Calculated properties

Q: What does r²SCAN+rVV10 give for tetragonal Ga8Co4Mg4CaSr2Ba [#139] (remark: doubtful: it includes the strain energy of another functional's geometry)?
A: The ΔH_f is -0.2 eV per atom.

Task: estimate the DFT-r2SCAN result for rhombohedral Co2Fe7Hf3 [#166].
Answer: ΔH_f -0.2 eV per atom

Experimentally, BeSO4·4H2O (I-4c2) has a formation enthalpy of -2423.8 kJ/mol for BeSO4(H2O)4 (298 K).
Task: estimate the r²SCAN+rVV10 result for tetragonal BeSO4·4H2O [#120].
Answer: ΔH_f -1.4 eV per atom

Q: What does r²SCAN+U+rVV10 give for monoclinic VLiRb2I6 [#12]?
A: The ΔH_f is -1.2 eV per atom.

Q: What does DFT-r2SCAN give for tetragonal In2TiZr [#123]?
A: The ΔH_f is -0.3 eV per atom.

Task: estimate the DFT-HSE06 result for triclinic CdAg2Br2I2 [#1].
Answer: ΔH_f -0.7 eV per atom

Q: What does DFT-HSE06 give for Nb4B2SnP [P-6m2] (remark: doubtful: it includes the strain energy of another functional's geometry)?
A: The ΔH_f is -0.8 eV per atom.

Task: estimate the PET-OMAD-S (machine-learned potential) result for Ga2SbAs [Cm].
Answer: ΔH_f -0.1 eV per atom

Q: What does PET-OMat-S (machine-learned potential) give for tetragonal CoIrWMo [#123] (superlattice with 2/2 periodicity)?
A: The ΔH_f is -0.1 eV per atom.

As measured, TaKO3 (Pm-3m) has a formation enthalpy of -1408 kJ/mol (perovskite, powder, calorimetry).
Task: estimate the vdW-DF-cx result for perovskite TaKO3.
Answer: ΔH_f -2.8 eV per atom

Q: What does DFT-HSE06 give for trigonal Al2PdNiMg4 [#164] (superlattice with 2/2 periodicity)?
A: The ΔH_f is -0.4 eV per atom.

Task: estimate the DFT-r2SCAN result for monoclinic SnCaCs2O4 [#10].
Answer: ΔH_f -2.0 eV per atom

Task: estimate the MS-B86bl result for monoclinic Ta2SrSb2O11 [#8] (remark: doubtful: it includes the strain energy of another functional's geometry).
Answer: ΔH_f -2.0 eV per atom

Q: What does r²SCAN+rVV10 give for tetragonal ZnCu2Au [#119]?
A: The ΔH_f is -0.1 eV per atom.

Task: estimate the DFT-r2SCAN result for trigonal In2Pd3IrY2 [#156].
Answer: ΔH_f -0.8 eV per atom

Task: estimate the DFT-PBEsol result for cubic In2V6N [#225].
Answer: ΔH_f -0.3 eV per atom

Q: What does DFT-PBEsol give for Cd3ZnS2Te2 [Pm]?
A: The ΔH_f is -0.5 eV per atom.

Q: What does DFT-r2SCAN give for Y2MnGaC [P4/mmm]?
A: The ΔH_f is -0.5 eV per atom.

Task: estimate the r²SCAN+rVV10 result for monoclinic C14H8N2 [#14].
Answer: ΔH_f 0.0 eV per atom

Task: estimate the DFT-HSE06 result for Mn16O31Se [Cm].
Answer: ΔH_f -1.5 eV per atom

Task: estimate the DFT-r2SCAN result for rhombohedral RaPbB2O6 [#148].
Answer: ΔH_f -2.3 eV per atom

Task: estimate the DFT-PBEsol result for tetragonal TlCdPt4B2 [#121].
Answer: ΔH_f -0.2 eV per atom

Task: estimate the DFT-r2SCAN result for BaSr(SeO4)2 [R-3].
Answer: ΔH_f -1.8 eV per atom

Q: What does DFT-PBEsol give for hexagonal ZrHfN2 [#194]?
A: The ΔH_f is -2.0 eV per atom.